{"compound": "actinium oxybromide", "space_group": "P4/nmm", "method": "r2SCAN+D4", "atomic volume [Å^3/atom]": 22.9, "lab value": "volume 22.62 Å³/atom (diffraction)"}
{"compound": "Ga2AlN3", "space_group": "Pmn21", "method": "DFT-HSE06", "atomic volume [Å^3/atom]": 11.0}
{"compound": "ordered Hf0.75Zr0.25S2", "space_group": "C2/m", "system": "uniaxial [001] strain of +2%", "method": "CHGNet 0.3.0+D3(BJ) (machine-learned potential)", "atomic volume [Å^3/atom]": 22.2}
{"compound": "BeCuSr2Si2", "space_group": "P-6m2", "method": "DFT-r2SCAN", "atomic volume [Å^3/atom]": 22.1}
{"compound": "MgBiO2Br", "space_group": "P2_1/m", "method": "DFT-r2SCAN", "atomic volume [Å^3/atom]": 19.7}
{"compound": "Mn2Y2O5N", "space_group": "Pmn2_1", "method": "DFT-r2SCAN", "atomic volume [Å^3/atom]": 10.8}
{"compound": "Ni3Ba2P3H", "space_group": "P4/mmm", "method": "DFT-r2SCAN", "atomic volume [Å^3/atom]": 18.4}
{"compound": "sodium aluminum tetrafluoride", "space_group": "Cmcm", "method": "DFT-r2SCAN", "atomic volume [Å^3/atom]": 11.8, "lab value": "volume 11.84 Å³/atom (diffraction)"}
{"compound": "MoHoBS", "space_group": "P6_3mc", "method": "DFT-PBE", "atomic volume [Å^3/atom]": 15.8}
{"compound": "TcVB2", "space_group": "I4_1md", "method": "DFT-r2SCAN", "atomic volume [Å^3/atom]": 9.3}
{"compound": "OsAc2Te", "space_group": "R-3m", "method": "DFT-r2SCAN", "atomic volume [Å^3/atom]": 33.6}
{"compound": "A15 AlMo3", "method": "DFT-PBEsol", "atomic volume [Å^3/atom]": 14.9}